Calculated properties

| Crystal | Symmetry | Case | measured | Theory | Remark | Result |
|---|---|---|---|---|---|---|
| Tl₂Ge₂O₇ | C2/m, no. 12 | - | - | r²SCAN | no self-trapped carrier was found | electron self-trapping energy 0.00 eV |
| RaPb2(CO3)2F2 | R-3m | - | - | r²SCAN+rVV10 | - | number of 6s electrons per lead atom in filled states 1.9; centroid of the occupied Pb 6s PDOS (E_VBM = 0) -4.86 eV; number of 6p electrons per lead atom in filled states 0.9; centroid of the occupied Pb 6p PDOS (E_VBM = 0) -3.33 eV; number of 2p electrons per carbon atom in filled states 1.4; centroid of the occupied C 2p PDOS (E_VBM = 0) -5.79 eV |
| ZrTiZn₄ | Pmmm, no. 47 | - | - | r²SCAN | - | formation energy from the elements -0.27 eV atom⁻¹ |
| full-Heusler VCo₂Ga | - | - | - | r²SCAN | - | density of electronic states g(E) within roughly 0.4 eV on either side of the Fermi level 0.364 states/eV per atom; near-EF spin polarization 75.48 %; maximum local spin moment 1.111 μ_B |
| Ba₃Ti₃O₆(BO₃)₂ | P6̄2m, no. 189 | electron carriers | - | r²SCAN+SOC | - | peak thermoelectric power factor per relaxation time at 300 K 6.9 ×10¹⁰ W/(m K² s); peak thermoelectric power factor per relaxation time at 600 K 15 ×10¹⁰ W/(m K² s); peak thermoelectric power factor per relaxation time at 900 K 19 ×10¹⁰ W/(m K² s) |
| Ge₄Sn₂S₃Te₃ | P3m1, no. 156 | - | - | r²SCAN | - | cell volume per atom 26.0 Å3/atom |
| C6H4FeN3O4S | P-1 | - | - | r²SCAN+rVV10 | - | DOS effective mass md* of the conduction band 14 m_e; NC (300 K) 1.3e+21 cm⁻³; energy offset of the next same-spin conduction band 0.00 eV; hole mass 2.5 m_e; density of states effective mass of holes 2.4 m_e; VB effective density of states at 300 K 9.4e+19 cm⁻³ |
| C₉H₉N₃O₆RbS₂V | P1̄, no. 2 | - | - | r²SCAN+rVV10 | - | energy above the convex hull 316 meV/atom; cohesive energy of the solid 4.81 eV atom⁻¹; density ρ 2.10 g/cm^3 |
| MnW₂Co₃Pt₃Ni₃ | P1̄, no. 2 | - | - | GGA-PBEsol | doubtful: it relaxed to a cell whose proportions differ from the given one's by over 8% | bulk modulus B 265 GPa |
| WC-type ZrTe (101̄0)/hexagonal Ti₂AlC (0001) junction | - | - | - | r²SCAN+rVV10 | - | interfacial work of separation 2.73 J m-2; shortest nearest-neighbour distance across the interface 2.68 Å; contact potential difference Φ(film) − Φ(substrate) -0.24 eV |
| CsNa₂TaSe₃S | Cm, no. 8 | - | - | MACE-MPA-0 (machine-learned potential) | - | modulus of rigidity (Hill average) 7.93 GPa; isotropic Young's modulus in the Voigt–Reuss–Hill (VRH) scheme 20.72 GPa; maximum phonon frequency at Γ (simulation cell) 402.2 cm⁻¹; ΔE_mix vs. I4̄2m CsNa₂TaS₄ and I4̄2m CsNa₂TaSe₄ -6.866 meV/atom; Poisson's ratio from the Hill-averaged bulk and shear moduli 0.307; polycrystalline longitudinal elastic wave velocity vl 2.709 km s⁻¹ |
| YGe₂ | Cmcm, no. 63 | - | - | GGA-PBEsol | - | formation energy from the elements -0.70 eV atom⁻¹ |
| strontium zirconium oxide (001) surface | Cmcm, no. 63 | top layer Sr₂O₂, then O and, on the other side, top layer O, then Zr₂O₂ | - | r²SCAN | - | γ_avg 1.21 J m-2; occupied surface-state energy referenced to the valence band top 0.67 eV; tensile surface stress averaged over both faces and all in-plane directions 1.0 N/m |
| PuHO | P4/nmm | - | - | r²SCAN shifted to the HSE06 gap | - | n(E ⊥ c) at 589 nm 3.00; refractive index at 589 nm for light polarized along c 3.51 |
| ScHf2CuAu2Zn3 | Amm2 | - | - | r²SCAN | - | density of states at the Fermi level 0.55 per eV per atom |
| Ni3PtSe8 | R-3m | - | - | r²SCAN+rVV10 | - | formation energy from the elements -0.33 eV atom⁻¹ |
| Na3AmSb2 | P-3m1 | - | - | r²SCAN+rVV10 | - | number of 6d electrons per americium atom in filled states 1.9; number of 5f electrons per americium atom in filled states 6.7; centre of gravity of the occupied Am 5f states with respect to the Fermi energy -0.56 eV; number of 5s electrons per antimony atom in filled states 1.6; centre of gravity of the occupied Sb 5s states with respect to the Fermi energy -8.39 eV; number of 5p electrons per antimony atom in filled states 4.1 |
| TbGa₆ | P4/nbm, no. 125 | - | - | r²SCAN | - | reflectivity (450 nm) 66 %; reflectivity (550 nm) 63 %; reflectivity (633 nm) 65 %; reflectivity (650 nm) 66 % |
| Ge₃Se₄O₂ | P1, no. 1 | - | - | GW (G0W0 from r²SCAN) | - | calculated Eg 2.64 eV |
| Pd₇GeAs₂ | I4/mmm, no. 139 | - | - | r²SCAN | - | formation energy from the elements -0.36 eV atom⁻¹ |
| C16H19BrFeO3 | P21 | - | - | r²SCAN+rVV10 | - | cell volume per atom 9.3 Å3/atom |
| bcc Nb (100) on top of rhombohedral CaPtF₆ (112̄0) | - | - | - | r²SCAN+rVV10 with HSE06 band edges | this method failed a lab check: a barrier's change between two metals on one substrate | Schottky barrier to the conduction band 1.56 eV; Schottky barrier to the valence band 3.08 eV |
| ReAlGe | P4/nmm, no. 129 | - | - | HSE | - | calculated direct band gap 1.478 eV |
| Pd5Au2Ga | I4/mmm | - | - | r²SCAN | - | number of 4p electrons per gallium atom in filled states 2.0; centre of gravity of the occupied Ga 4p states with respect to the Fermi energy -3.83 eV |
| indium(III) phosphide | - | - | volume = 25.03 Å³/atom (diffraction) | LDA | - | cell volume per atom 25.1 Å3/atom |
| Nb₂Ir₂InBi | I4̄2d, no. 122 | - | - | r²SCAN | - | mean Bader atomic volume of niobium 15.6 Å3; mean Bader atomic volume of iridium 24.6 Å3; mean Bader atomic volume of indium 18.9 Å3; mean Bader atomic volume of bismuth 23.5 Å3 |
| Mn₃Fe₉C₄ | P1, no. 1 | - | - | r²SCAN | - | formation energy from the elements 0.13 eV atom⁻¹ |
| CaPd₂Ge | Cmcm, no. 63 | - | - | r²SCAN | - | second-order elastic constant C44 15.4 GPa; second-order elastic constant C55 49.4 GPa; second-order elastic constant C66 33.6 GPa |
| Cs₃NbPo₄ | I4̄3m, no. 217 | - | - | r²SCAN+rVV10 | - | electric field gradient asymmetry η at the polonium nucleus 0.00 |
| Sr₂Rh₃Sb₄ | Fmmm, no. 69 | - | - | r²SCAN | - | net spin moment 0.08 μ_B/atom |
| TeSe₂ | - | 2D form | - | LDA | - | ionization potential 5.29 eV |
| CuCo₂(PO₄)₂ | P1̄, no. 2 | temperature: 300 | - | Boltzmann equation in PET-OMat, on a structure that the potential relaxed and DFT didn't | without scattering by spins | average phonon thermal conductivity at 300 K from Boltzmann transport with an ML potential 6.41 W m⁻¹ K⁻¹; maximum directional lattice thermal conductivity κ_lat at T = 300 K (BTE with MLIP force constants) 8.07 W m⁻¹ K⁻¹; lowest directional lattice thermal conductivity at 300 K from the Boltzmann transport equation with a machine-learning interatomic potential 4.48 W m⁻¹ K⁻¹; anisotropy factor κ_lat(max)/κ_lat(min) at T = 300 K from the BTE with MLIP force constants 1.80; average isotopically pure lattice thermal conductivity at 300 K (BTE, machine-learning potential) 6.42 W m⁻¹ K⁻¹; BTE-calculated a-axis lattice thermal conductivity κL at T = 300 K using a machine learning potential (MLP) 7.88 W m⁻¹ K⁻¹ |